We ran DFT (r2SCAN) on SnZn3La4 (space group R-3m, rhombohedral) and found that its electronic DOS at the Fermi energy is 1.07 per eV per atom.
We ran Ziman's formula (on r²SCAN's electron-phonon coupling, with PBEsol's spin-orbit correction) on Pt6ZrY (space group P4/mmm, tetragonal) and found that its relative increase in electron-phonon resistivity with temperature at 300 K in r²SCAN (spin-orbit correction included, if any) is 0.349 % per K.
We ran DFT (r2SCAN) on TaAuAl (space group P4/nmm) and found that its Im ε_inter at ħω = 0.5 eV is 32, its Im ε_inter at ħω = 0.75 eV is 22, its Im ε_inter at ħω = 1 eV is 26, its Im ε_inter at ħω = 1.25 eV is 25, its Im ε_inter at ħω = 1.5 eV is 29 and its Im ε_inter at ħω = 2 eV is 24.
We ran hybrid DFT (HSE06) on PtCu2 (space group P-3m1) and found that its electronic density of states near the Fermi level (within about 0.2 eV) is 0.267 states/eV per atom.
We ran DFT (r2SCAN) on Ti2CaSrGe2O10 (space group P21, monoclinic) and found that its specific isochoric heat capacity c_v at T = 298 K is 0.565 J/(g K).
When PaCu2K2Se4 (space group C2/m, monoclinic) is calculated with r²SCAN+rVV10, the electron effective mass along a direction 4° from [001] is 0.82 m₀, the m_e* along b is 3.6 m₀ and the electron mass in a direction 4° away from the perpendicular to the b–c plane is 9.4 m₀.
When glassy Ge25Se45Te30 is calculated with r²SCAN+rVV10 (remark: a learned potential made the glass), the mass density (ρ) is 4.644 g cm⁻³, the Young modulus is 16.204 GPa, the mean coordination number ⟨r⟩ is 2.510, the mean bond distance is 2.485 Å and the per-atom formation energy is -0.095 eV atom⁻¹.
When Pt6RhSc (space group P4/mmm, tetragonal) is calculated with DFT (r2SCAN), the C11 is 386 GPa, the C12 is 135 GPa, the C13 is 189 GPa, the C33 is 328 GPa, the C44 is 107 GPa and the C66 is 65.9 GPa.
We ran r²SCAN+rVV10 shifted to the HSE06 gap on MgInAlTe4 (space group I-4) and found that its ordinary refractive index at 589 nm is 3.03 and its RI at 589 nm (along c) is 2.97.
We ran DFT (r2SCAN) on kesterite SnZnCu2S4 and found that its formation energy from the elements is -0.57 eV atom⁻¹. In the lab, it shows a formation enthalpy of -467.6 kJ/mol, or -0.6058 eV/atom.
When InPd3 (space group Immm, orthorhombic) is calculated with hybrid DFT (HSE06), the mean atomic volume is 16.0 A^3/atom.
We ran DFT (r2SCAN) on the (As_Si + P_Ge) complex in zinc-blende SiGe (alloy with ordered site occupancy) (remark: As_Si–P_Ge can rearrange into a lower defect) and found that its E(0/+) - E_VBM is 0.37 eV.
We ran DFT (r2SCAN) on Co4CaSr3N4 (space group Pmmm, orthorhombic) (temperature: 300) (remark: without scattering by spins) and found that its κ_L along the highest-κ direction at 300 K (r2SCAN, BTE) is 65.41 W m-1 K-1, its isotopically pure average lattice thermal conductivity at 300 K (r2SCAN, BTE) is 27.56 W m-1 K-1, its lattice thermal conductivity along the a axis at 300 K from the Boltzmann transport equation with r2SCAN is 7.69 W m-1 K-1, its phonon thermal conductivity along b at 300 K from r²SCAN Boltzmann transport calculations is 8.45 W m-1 K-1 and its c-axis phonon thermal conductivity κ_ph at T = 300 K (Boltzmann transport equation, r²SCAN meta-GGA) is 65.41 W m-1 K-1.
When MgC2 (space group P42/mnm) is calculated with mTASK, the computed max. energy gap near E_F is 3.590 eV and the computed highest occupied to lowest unoccupied eigenvalue gap is 3.590 eV.
When CsNp2F8 (space group C2/m) is calculated with r²SCAN+U, the electron occupation of the 2p subshell per fluorine atom is 5.5 and the barycentre of the filled part of the F 2p band referenced to the Fermi energy is -5.35 eV.
We ran DFT (r2SCAN) on Ru2FeV5 (space group I4/mmm, tetragonal) and found that its shortest V–Fe bond length is 2.54 Å, its minimum V–V interatomic distance is 2.54 Å and its shortest V–Ru bond length is 2.58 Å.
When Co6Sn2B (space group Fm-3m) is calculated with DFT (r2SCAN), the shear modulus G is 60.1 GPa, the Young modulus is 161 GPa, the Poisson's ratio ν is 0.34, the calculated density is 9.38 g cm⁻³, the hydrostatic bulk modulus is 167 GPa and the elastic anisotropy (universal index) is 1.5.
We ran hybrid DFT (HSE06) on NiCoSi2 (space group P4mm, tetragonal) (using the PtNiSi2 cell parameters) and found that its magnetic moment is 0.27 μB per atom.
When Mg2TeSe (space group I-42d, tetragonal) is calculated with r²SCAN+rVV10, the mean coefficient of linear thermal expansion at 100 K is 1.0 ppm/K, the mean coefficient of linear thermal expansion at 200 K is 4.5 ppm/K, the mean coefficient of linear thermal expansion at 300 K is 5.5 ppm/K, the mean coefficient of linear thermal expansion at 400 K is 6.0 ppm/K, the mean coefficient of linear thermal expansion at 500 K is 6.2 ppm/K and the mean coefficient of linear thermal expansion at 700 K is 6.4 ppm/K.
When Al on Si's site in Si2SeS3 (space group Cm) (in the growth that favours it most) is calculated with r²SCAN+rVV10 with HSE06 band edges (remark: further charges may be stable), the E_form at the VBM (q = 0) is 0.86 eV and the E_form at the VBM (q = -1) is 2.10 eV.
We ran optB88-vdW on Be substituting for Pt in PtTe (space group R-3m) (1 in 14) and found that its electronic density of states near the Fermi level (within about 0.4 eV) is 0.471 states/eV per atom.
We ran r²SCAN+rVV10 on PtIrGe2Si2 (space group R-3m, rhombohedral) ((0001)-plane biaxial strain: +2.4%) and found that its electronic density of states near the Fermi level (within about 0.2 eV) is 0.222 states/eV per atom.
We ran DFT (r2SCAN) on α-AlTmB4 and found that its shear modulus G is 162 GPa, its Young modulus is 378 GPa, its Poisson's ratio ν is 0.17, its calculated density is 6.68 g cm⁻³, its hydrostatic bulk modulus is 185 GPa and its elastic anisotropy (universal index) is 0.71.
We ran DFT (r2SCAN) on Ga2V2Nb (space group P4/mbm, tetragonal) and found that its Nb-4d N(E_F) per eV per Nb atom is 0.51, its V-3d N(E_F) per eV per V atom is 0.71, its Ga-4s N(E_F) per eV per Ga atom is 0.006 and its Ga-4p N(E_F) per eV per Ga atom is 0.070.